Calculated properties

- Ca2P2S6 (space group #14), (011) facet, CaS termination above 4 S, from the bulk band edges: DFT-r2SCAN surface ionisation energy 6.10 eV
- Pd4Cu2B (space group #12): DFT-r2SCAN mean imaginary dielectric constant ε₂ due to interband transitions at wavelengths of 800 to 2500 nm 29
- columbite TiO2: HISS calculated bandgap 5.00 eV [measured: TiO2 (Pbcn): optical gap = 3.18 eV (nanostructure, roughly, taken as an indirect gap, at an unstated temperature, by EELS and diffuse reflectance, on a nanocrystalline powder)]
- Cs2AgCmI6 (space group Fm-3m): r2SCAN+rVV10 maximum spin moment within an atomic sphere 6.80 Bohr magnetons
- BaCa2MgSi2O8 (space group #147), fluorine incorporated on the oxygen sublattice, 2d (1/3, 2/3, z) with z = 0.01: DFT-HSE06 charge-state transition level (1−/1+) referenced to the VBM 5.45 eV, charge-state transition level (1−/1+) under the CBM 1.48 eV
- Ni2Ge/AlGaAs2(110) interface: DFT-r2SCAN interface energy 1.00 J/m²
- CuCrZrS4 (space group #74): DFT-r2SCAN cell volume per atom 18.9 Å3/atom
- NiSn2 (space group #166), same cell size and shape as AuSn2: DFT-HSE06 (remark: without LO-TO splitting) highest optical phonon frequency at Γ 85 cm-1
- CdZn2S3 (space group Cc): DFT-r2SCAN largest linear electro-optic coefficient 2.66 pm/V, maximum n³r 34.2 pm/V, highest n³r normalized by the relative permittivity in the field direction 3.86 pm/V
- CsSnI3 (space group Pnma): revPBE+D3 (remark: it relaxed far from the starting structure) calculated bandgap 0.67 eV
- Ag/InAlP2(001) interface: DFT-r2SCAN interface energy 0.81 J/m²
- Cs2CdSn3Se8 (space group P212121): r2SCAN+rVV10 E_hull 0.0 meV per atom, cohesive energy per atom 3.28 eV atom⁻¹, ρ_calc 4.85 g/cm^3, energy of formation including the spin-orbit interaction -0.788 eV atom⁻¹ [measured: density = 4.845 g/cm³ (orthorhombic, X-ray density)]
- OsBeSi (space group #43), (100) facet: DFT-r2SCAN specific surface energy 2.50 J/m²
- orthorhombic MoGe2, Ge/Mo site exchange, charge: 0: DFT-r2SCAN energy cost of swapping two nearby atoms 4.05 eV
- DyRhGe2 (space group Immm): DFT-r2SCAN imaginary part of the interband dielectric function at 3 eV 12, imaginary part of the interband dielectric function at 5 eV 10
- olivine-type Mg2SiS4, sulfur on the silicon site: DFT-HSE06 charge-state transition level (4−/2−) referenced to the VBM 3.52 eV, charge-state transition level (4−/2−) under the CBM 0.51 eV
- MgVP2O7 (space group #5): r2SCAN+U elastic tensor component C11 259 GPa, elastic tensor component C12 56.4 GPa, elastic tensor component C13 89.5 GPa, elastic tensor component C22 206 GPa, elastic tensor component C23 116 GPa, elastic tensor component C33 210 GPa
- Fe3Co2PtNi6 (space group #25), neutral nickel on the iron site (next to 2 Co and 10 Ni), 48-atom supercell, referenced to the pure elements: DFT-PBEsol formation energy 0.41 eV
- NiPt8Ga2 (space group #12): DFT-r2SCAN density of states at the Fermi energy including spin-orbit interaction 0.75 per eV per atom
- Ba2Au3Ga (space group #25): PET-OMat-S (machine-learned potential) lowest zone-centre optic mode frequency (negative when imaginary) 43.79 cm-1
- L12 Pd3Ag, biaxial ε_∥ = -0.75%, (001) plane: MACE-MPA-0 (machine-learned potential) energy difference ΔE with respect to the unstrained lattice 0.658 meV per atom, half-trace of the in-plane stress tensor (compression negative) -0.899 GPa
- rhombohedral Bi2Te3 (space group R-3m), -1.2% uniaxial strain along [1-100]: PET-OMat-S+D3(BJ) (machine-learned potential) lowest zone-centre optic mode frequency (negative when imaginary) 37.41 cm-1
- Ag7InP8N16 (space group #81): r2SCANh calculated E_g^SOC 1.75 eV, ρ_calc 6.21 g/cm^3, decomposition energy (negative if stable) 183 meV per atom
- MgPu2Br6 (space group #12): r2SCAN+rVV10 size of the spin moment per plutonium atom with spin-orbit interaction included 5.08 Bohr magnetons, net spin moment with SOC 11.74 μB per formula unit
- MgAl2SiN4 (space group I-42m), Li on Mg's site, in the growth that favours it most: r2SCAN with HSE06 band edges (remark: further charges may be stable) formation energy at the VBM for charge state 0 1.94 eV, formation energy at the VBM for charge state -1 3.33 eV
- Ni2SiP (space group #59): DFT-r2SCAN ħω_p (intraband, unscreened) 5.90 eV, lowest principal unscreened plasma frequency 5.39 eV, lowest volume plasmon energy E_p 20.36 eV, localized surface plasmon resonance quality factor −ε_1/ε_2 at 633 nm 0.26, solar energy absorption of an opaque layer 37 %, daylight transmission at 10 nm thickness 32 %
- CaNaAuGeS4 (space group #5), biaxial ε_∥ = -4.5%, (010) plane: DFT-HSE06 calculated bandgap 2.54 eV
- La4Bi2AsTe (space group P2/m): r2SCAN+rVV10 elastic tensor component C44 50.3 GPa, elastic tensor component C55 50.2 GPa, elastic tensor component C66 36.1 GPa, elastic tensor component C15 -21.1 GPa, elastic tensor component C25 20.7 GPa, elastic tensor component C35 0.2 GPa
- YGaI4 (space group #12): r2SCAN+rVV10 E_hull 54 meV per atom, cohesive energy per atom 3.35 eV atom⁻¹, ρ_calc 4.62 g/cm^3, energy of formation including the spin-orbit interaction -1.136 eV atom⁻¹
- Y2CoRuSi2 (space group #115): DFT-r2SCAN distance between the nearest cobalt and silicon atoms 2.38 Å, distance between the nearest ruthenium and silicon atoms 2.38 Å, distance between the nearest yttrium and cobalt atoms 2.95 Å
- InCuSc2O4 (space group P-6m2): LAK (remark: doubtful: it includes the strain energy of another functional's geometry) formation enthalpy -2.74 eV atom⁻¹
- Se-for-Ge/Si substitution at the NiSi0.5Ge0.5(10-1)/Si0.5Ge0.5(111) heterointerface, impurity sheet density 1.88×10¹⁴ cm⁻²: DFT-r2SCAN (remark: an idealized interface; this method failed its lab check) ΔE(X_Si, interface) vs. main interface site 0.63 eV, dopant energy on the Ge sublattice deep inside NiSi0.5Ge0.5, relative to the primary interface site 1.69 eV